Simulation summary

* rhombohedral Sn<sub>3</sub>Bi<sub>2</sub>Se<sub>6</sub> (R-3m, no. 166): HSE06 hybrid DFT calculated E<sub>g</sub>^dir 0.43 eV
* orthorhombic ordered BaTe<sub>0.75</sub>Se<sub>0.25</sub> (Pmmm, no. 47): HSE06 hybrid DFT calculated E<sub>g</sub>^dir 2.33 eV, calculated E<sub>gap</sub> with SO coupling 2.07 eV, calculated minimum direct band gap with spin-orbit coupling 2.07 eV
* rhombohedral SnNp<sub>3</sub>Tl<sub>2</sub>S<sub>8</sub> (R3m, no. 160): HSE06 hybrid DFT calculated E<sub>g</sub>^dir 1.70 eV
* triclinic C<sub>8</sub>H<sub>2</sub>O<sub>3</sub>Br<sub>2</sub> (P-1, no. 2): HSE06 hybrid DFT calculated E<sub>g</sub>^dir 3.42 eV, calculated E<sub>gap</sub> with SO coupling 3.35 eV
* RaRhF6 (R-3m): HSE06 hybrid DFT calculated E<sub>g</sub>^dir 2.23 eV
* rhombohedral MgSnC<sub>2</sub>O<sub>6</sub> (R-3, no. 148): r2SCAN meta-GGA calculated E<sub>g</sub>^dir 4.24 eV, calculated E<sub>gap</sub> with SO coupling 4.04 eV
* Gd4Si2O7Se3 (I41/amd): HSE06 hybrid DFT calculated E<sub>g</sub>^dir 3.07 eV
* orthorhombic Be<sub>8</sub>B<sub>2</sub>Cl<sub>5</sub>F<sub>17</sub> (Pmm2, no. 25): r2SCAN meta-GGA calculated E<sub>g</sub>^dir 5.46 eV
* triclinic InSe<sub>3</sub> (P1, no. 1): HSE06 hybrid DFT calculated E<sub>g</sub>^dir 1.39 eV
* rhombohedral CsIO<sub>3</sub> (R3m, no. 160): DFT (PBE) calculated E<sub>g</sub>^dir 3.22 eV; vs lab value: band gap = 4.2 eV (powder)
* tetragonal InTl<sub>3</sub>Br<sub>4</sub> (I4/mmm, no. 139): HSE06 hybrid DFT calculated E<sub>g</sub>^dir 1.98 eV, calculated E<sub>gap</sub> with SO coupling 1.76 eV, calculated minimum direct band gap with spin-orbit coupling 1.76 eV
* FeRu2(CO)6Cl6·2H2O (P21/c): r2SCAN+U+rVV10 calculated E<sub>g</sub>^dir 2.74 eV
* orthorhombic PbSr<sub>3</sub>S<sub>4</sub> (Pmmm, no. 47): HSE06 hybrid DFT calculated E<sub>g</sub>^dir 2.95 eV, calculated E<sub>gap</sub> with SO coupling 2.19 eV, calculated minimum direct band gap with spin-orbit coupling 2.19 eV
* rhombohedral V<sub>2</sub>Mg<sub>2</sub>BaO<sub>8</sub> (R-3, no. 148): HSE06 hybrid DFT calculated E<sub>g</sub>^dir 5.41 eV, calculated E<sub>gap</sub> with SO coupling 5.32 eV
* Ba2CePdO6 (Fm-3m): HSE06 hybrid DFT calculated E<sub>g</sub>^dir 3.43 eV, mass density 7.01 g/cm³, signed distance to the hull of all other phases (positive above) -10 meV per atom
* orthorhombic NiTeSe (Pmn2<sub>1</sub>, no. 31): HSE06 hybrid DFT calculated E<sub>g</sub>^dir 0.78 eV